DFT results

Q: What does TASK give for Y2S3 [Pnma]?
A: The calculated smallest vertical gap minus fundamental gap at the TASK level is 0.00 eV.

Q: What does r2SCAN+rVV10 with HSE06 band edges give for Zr on Tb's site in Rb2TbScTe4 [P2/m]?
A: The FWHM at 300 K of the luminescence from hole capture by a centre of charge 0 is 0.27 eV.

Task: estimate the r2SCAN with spin–orbit coupling result for p-type carriers in tetragonal ZnGa2SiAs4 [#121].
Answer: peak thermoelectric power factor per relaxation time at 300 K for a thermopower magnitude of 100 μV/K or more 7.4 ×10¹⁰ W/(m K² s) and peak thermoelectric power factor per relaxation time at 600 K for a thermopower magnitude of 100 μV/K or more 31 ×10¹⁰ W/(m K² s)

Q: What does r2SCAN give for orthorhombic CrFeP2 [#31]?
A: The bulk modulus K is 150 GPa.

Q: What does r2SCAN+rVV10 give for trigonal Mg2ZrN2 [#164]?
A: The worst-axis resistivity scaling figure of merit ρ0 × λ is 57.1 ×10⁻¹⁶ Ω m².

Q: What does r2SCAN give for tetragonal Cr5S4 [#87]?
A: The 3d-projected electron count per Cr site in the occupied bands is 5.0, the band center ε_3d − EF of occupied Cr states is -2.52 eV, the 3p-projected electron count per S site in the occupied bands is 4.7 and the band center ε_3p − EF of occupied S states is -5.27 eV.

Task: estimate the r2SCAN with spin–orbit coupling result for monoclinic Cs2PdH4F10 [#14].
Answer: r2SCAN Eg w/ SOC 2.57 eV

Q: What does r2SCAN give for the cubic Rh2CoAl(110) surface [#225] (4.2 Å film)?
A: The density of electronic states g(E) within roughly 0.2 eV on either side of the Fermi level is 0.650 states/eV per atom, the spin polarisation near the Fermi level is -52.27 % and the largest atomic spin magnetic moment is 2.275 μ_B.

Task: estimate the PBEsol result for monoclinic Sr3CaBi6 [#5].
Answer: calculated energy band gap 0.00 eV

In the lab, CeVO4 (I41/amd) shows a volume of 14.73 Å³/atom (diffraction).
Q: What does r2SCAN give for monoclinic cerium(III) vanadate [#12]?
A: The volume per atom is 15.2 Å³ per atom.

Task: estimate the r2SCAN with spin–orbit coupling result for orthorhombic Mo3MnB4 [#25].
Answer: magnetocrystalline anisotropy constant 0.30 MJ/m³, MCA energy 0.15 meV per magnetic atom, magnetocrystalline anisotropy field μ₀H_A 1.9 T, magnetic hardness parameter √(K/(μ₀M_s²)) 1.52, theoretical maximum energy product 33 kJ/m³ and net spin magnetization 0.40 T

Q: What does HSE06 give for rhombohedral NaAc2US6 [#146]?
A: The calculated energy band gap is 2.95 eV.

Task: estimate the r2SCAN+rVV10 result for F-43m AlP(110) on Ia-3 Y2O3(110).
Answer: work of separation W_sep 2.09 J/m², closest atomic contact across the interface 1.79 Å and interface dipole potential 3.26 eV

Task: estimate the r2SCAN result for Ag3Ga8Al2 [C2/m].
Answer: hyperbolic spectral bandwidth Δ(ħω) 0.00 eV and average interband ε₂ between 800 and 2500 nm 82

Task: estimate the r2SCAN+rVV10 result for P42/mnm IrO2(110) on Fm-3m NaCl(100) (remark: this method failed a lab check: work of separation).
Answer: work of separation W_sep 0.884 J/m²

Task: estimate the r2SCAN result for rhombohedral ScCr2GeS6 [#146].
Answer: magnetization 0.33 T and electron spin polarisation at εF 49 %

Task: estimate the r2SCAN result for hexagonal YPd6Ga4 [#187].
Answer: Im ε_inter at ħω = 3 eV 12 and Im ε_inter at ħω = 5 eV 6.3

Task: estimate the r2SCAN result for hexagonal Sc3IrGa3Sn2 [#189].
Answer: worst-axis resistivity scaling figure of merit ρ0 × λ 33.4 ×10⁻¹⁶ Ω m²

Q: What does r2SCAN+rVV10 give for cubic Sc3InN (110) deposited on orthorhombic Rb2PtS2 (011) (remark: this method failed a lab check: work of separation)?
A: The work of separation W_sep is 1.28 J/m².

Task: estimate the r2SCAN result for CoIr3 [Pm-3m].
Answer: maximum spin moment within an atomic sphere 2.04 μ_B

Q: What does r2SCAN+rVV10 give for P63/mmc Zr(10-11) on Pnma SrIn2O4(100)?
A: The closest atomic contact across the interface is 2.04 Å and the interface dipole potential is 0.331 eV.

Q: What does r2SCAN+U and HSE06 give for cubic Sr6MnO8 [#225]?
A: The electronic contribution to the dielectric constant is 3.55, the ε_ion is 10.7, the n is 1.88, the n_max − n_min is 0.000, the optical reflectivity at photon energies below Eg is 0.094 and the electronic polarizability is 27.4 Å³ per formula unit.

Q: What does r2SCAN give for Hf2V4Ge3C3 [C2/c]?
A: The plasma energy is 2.90 eV, the root mean square (RMS) electron velocity on the Fermi surface is 2.66 ×10⁵ m/s, the ρ0λ product is 17.4 ×10⁻¹⁶ Ω m², the minimum unscreened plasma frequency is 1.76 eV, the highest plasma frequency ωp in any direction is 3.37 eV and the ρ0λ along the best axis is 13.5 ×10⁻¹⁶ Ω m².

Task: estimate the r2SCAN result for glassy Mo0.77Co0.23 (remark: a learned potential made the glass).
Answer: mass density (ρ) 9.830 g cm⁻³, mean coordination 12.78, bond length averaged over all bonds 2.794 Å and ΔE_form 0.304 eV per atom

Q: What does PBEsol give for a titanium dopant on a tantalum site (TiTa) in orthorhombic Ta2Ru5As [#55] (1 in 8)?
A: The substitution energy E_sub is -0.30 eV.

Task: estimate the r2SCAN result for Pt2TiO6 [C2/m].
Answer: formation enthalpy -1.49 eV per atom

Task: estimate the r2SCAN+rVV10 result for monoclinic Na3Ce2ThSe6 [#12].
Answer: size of the spin moment per cerium atom with spin-orbit interaction included 1.11 μ_B

Q: What does HSE06 with spin–orbit coupling give for AlSb/In0.9375Al0.0625As0.625Sb0.375 on AlSb(001)?
A: The ΔEc (In0.9375Al0.0625As0.625Sb0.375 relative to AlSb) is -1.224 eV, the ΔEv (AlSb relative to In0.9375Al0.0625As0.625Sb0.375) is -0.176 eV, the calculated Eg(AlSb) is 1.543 eV and the calculated Eg(In0.9375Al0.0625As0.625Sb0.375) is 0.143 eV.

Q: What does r2SCAN+rVV10 give for orthorhombic Y3AlSe2 [#71]?
A: The average net Bader charge per Y atom is 1.62 e, the average net Bader charge per Al atom is -1.76 e and the average net Bader charge per Se atom is -1.55 e.

Q: What does r2SCAN give for orthorhombic Sc6Co2Sb [#71]?
A: The smallest cobalt–cobalt separation d_min is 2.18 Å, the distance between the nearest scandium and cobalt atoms is 2.45 Å and the distance between the nearest scandium and antimony atoms is 2.90 Å.

Task: estimate the r2SCAN+rVV10 shifted to the HSE06 gap result for Ag2MnSnTe4 [Pmn21].
Answer: long-wavelength limit of the optical refractive index n∞ 3.02, electronic contribution to the dielectric constant 9.15, n(589 nm) 3.25, birefringence in the long-wavelength limit 0.082, refractive-index anisotropy at 589 nm 0.245 and direct-transition absorption onset at α = 1 × 10⁴ cm⁻¹ 1.07 eV

Q: What does rev-vdW-DF2 give for Hf3TiS8 [R-3m]?
A: The average electron effective mass is 0.55 mₑ.